First-principles data

r2SCAN gives V5CrAl2 (I4/mmm) a resistivity–mean free path product along the worst axis of 44.4 ×10⁻¹⁶ Ω m². Experimentally, CaB4O7 (P21/c) has a formation enthalpy of -3360.3 kJ/mol (single crystal, 298 K). SCAN gives alpha-CaB4O7 a heat of formation of -2.83 eV per atom. PBEsol gives Cu2GeS3 (Imm2) a softest optical mode frequency at q = 0 (negative if unstable) of 68.18 cm-1. r2SCAN+rVV10 predicts that I4/mmm Rb2CaH4(001) on Fd-3m Si(100) has an ideal work of separation (W_sep) of 0.681 J m⁻², a shortest distance across the interface of 1.54 Å and an interfacial dipole of -2.48 eV. When unstrained YVO4 (zircon type, I41/amd) is measured, the refractive index is 1.98 (at 589 nm, synthetic). HSE06+BSE predicts that scheelite-type YVO4 (uniaxial [001] strain of -1%) has an E_B of the lowest-lying direct exciton of 1.006 eV, a spectral position of the lowest-energy bright exciton of 3.729 eV and a RI at 589 nm (incl. excitons) of 2.274. Experiment gives FeWO4 (P2/c) a volume of 11.13 Å³/atom (diffraction). r2SCAN predicts that wolframite-type FeWO4 has a mean atomic volume of 11.0 Å3/atom. r2SCAN+rVV10 gives amorphous N49Si46B5 at 2.811 g/cm³ (remark: a learned potential made the glass) a harmonic phonon specific heat at 500 K of 0.969 kJ/(kg K) and a harmonic phonon specific heat at 600 K of 1.03 kJ/(kg K). r2SCAN+rVV10 gives Bi replacing Se (BiSe) (site 1 of 4) in Sn3GeSe4 (Pm) (1/16 substitution) a computed largest eigenvalue gap in the neighborhood of the Fermi level of 0.530 eV and a computed E_LUMO − E_HOMO of 0.000 eV. r2SCAN predicts that Ca2AgSi (P2_1/m) has an average volume of calcium atoms by Bader partitioning of 15.7 Å³, an average volume of silver atoms by Bader partitioning of 34.0 Å³ and an average volume of silicon atoms by Bader partitioning of 36.9 Å³. r2SCAN predicts that Mg2Pd4GaSn (R-3m) has a Pd 4d PDOS at E_F (states/eV/Pd atom) of 0.19, a Ga 4s PDOS at E_F (states/eV/Ga atom) of 0.069, a Ga 4p PDOS at E_F (states/eV/Ga atom) of 0.43, a Sn 5s PDOS at E_F (states/eV/Sn atom) of 0.065 and a Sn 5p PDOS at E_F (states/eV/Sn atom) of 0.48. r2SCAN predicts that MgAl4Sb5 (I-4) has a mean atomic volume of 30.3 Å3/atom. r2SCAN+rVV10 predicts that RbCdAuSe2 (Cmme) has an energy above the convex hull of 0.0 meV per atom, a cohesive energy E_c of 3.07 eV per atom, a density of 6.44 g/cm³ and a formation energy with SOC of -0.783 eV per atom. BLYP predicts that MoAu (Cmme) has a heat of formation of 0.15 eV per atom. r2SCAN gives Sc2Ir6C (Fm-3m) a Sc 3d PDOS at E_F (states/eV/Sc atom) of 0.12, an Ir 5d PDOS at E_F (states/eV/Ir atom) of 0.36 and a C 2p PDOS at E_F (states/eV/C atom) of 0.078. TASK gives ScIn3S6 (R3) a direction-averaged hole mass m_h (harmonic mean) of 1.001 m0. r2SCAN+rVV10 gives RbAl(NH2)4 (P4/n) a principal component of the electric field gradient at the rubidium site of 5.84 ×10²¹ V/m², a η_Q(Rb) of 0.00, a magnitude of e²qQ/h at the Rb site of 18.8 MHz, a max. NQR freq. (Rb) of 9.42 MHz, a principal component of the electric field gradient at the aluminum site of -0.81 ×10²¹ V/m² and a η_Q(Al) of 0.00. PBEsol predicts that SnSi3 (P-4m2) (under an applied pressure of 0.5 GPa) has a softest optical mode frequency at q = 0 (negative if unstable) of 86.48 cm-1. r2SCAN predicts that Sr3Pd2Ag2Ge4 (Immm) has a mean atomic volume of 23.0 Å3/atom. HSE06 predicts that Cs2LiNiBr6 (P-3m1) has a computed band gap in one spin channel of 3.17 eV. r2SCAN gives Ni3Pt4 (R3) a mean atomic volume of 13.6 Å3/atom. r2SCAN+rVV10 predicts that BaSrAs2 (P-62m) (for T = 300 K) has a heat-carrier mean free path (median) of 25 nm, a median group velocity of heat-carrying phonons of 2.0 km s⁻¹ and a median lifetime of heat-carrying phonons of 11 ps. r2SCAN gives Mn2Zn (I4/mmm) a real part of the dielectric function at 633 nm of -3.1 and a dielectric loss factor ε″ at 633 nm wavelength of 18. r2SCAN gives Mn2VS4 (P-1) a square root of the per-axis mean-square displacement (MSD) of Mn at 0 K of 0.047 Å, a square root of the per-axis mean-square displacement (MSD) of V at 0 K of 0.045 Å and a square root of the per-axis mean-square displacement (MSD) of S at 0 K of 0.050 Å. r2SCAN with HSE06 band edges predicts that Ca replacing Li (CaLi) in Li2O (Fm-3m) (at the defect's most favorable μ limit) has a formation energy with the Fermi level at midgap of 2.00 eV. r2SCAN gives Ba3Te4O11 (P-1) (for T = 300 K) a size of cubic forces relative to harmonic forces in per cent for classical thermal motion of 18, a percentage of the inverse lifetime of heat-carrying phonons due to four-phonon collisions of 22 and a coherences' conductivity κ_C as a percentage of total lattice thermal conductivity of 44. r2SCAN gives Y5InAl2 (I4/mcm) an average volume of yttrium atoms by Bader partitioning of 20.7 Å³, an average volume of indium atoms by Bader partitioning of 48.0 Å³ and an average volume of aluminum atoms by Bader partitioning of 35.6 Å³. HSE06+SOC predicts that the GaP/AlP0.5As0.5 heterojunction on a (001) GaP substrate has a barrier height for electrons going from the first layer to the second layer of -0.565 eV, a barrier height for holes going from the first layer to the second layer of 0.199 eV, a computed band gap of the first layer of 2.22 eV and a computed band gap of the second layer of 1.85 eV. HSE06 predicts that La3ONSe2 (C2/m) has a computed smallest direct band-gap energy E_g,dir of 2.81 eV and a computed electronic band gap E_g with SOC included of 2.68 eV. r2SCAN gives Sc3TiNi8 (R3m) a heat of formation of -0.44 eV per atom. Experiment gives AuCu3 (Pm-3m) a Debye temperature of 284 K. rev-vdW-DF2 predicts that L12 AuCu3 (Pm-3m) has a VRH Poisson's ratio of 0.354, a polycrystalline longitudinal elastic wave velocity v_l of 4.215 km s⁻¹, a polycrystalline shear wave velocity of 2.006 km s⁻¹ and a Debye temperature from elastic constants of 284.0 K. r2SCAN predicts that austinite (CaZn(AsO4)(OH)) has an electron polaron coupling constant α of 2.28, an electron polaron binding energy E_p of 130 meV, an electron polaron effective mass of 0.66 m0, a Frohlich coupling strength for holes of 7.07 and a mean LO phonon frequency ω_LO of 55 meV. Experimentally, CrO(OH) (R-3m) has a Curie-Weiss temperature of -279.6 K. r2SCAN+U predicts that CrO(OH) (Pmn2_1) has a θ_CW of 8.1 K.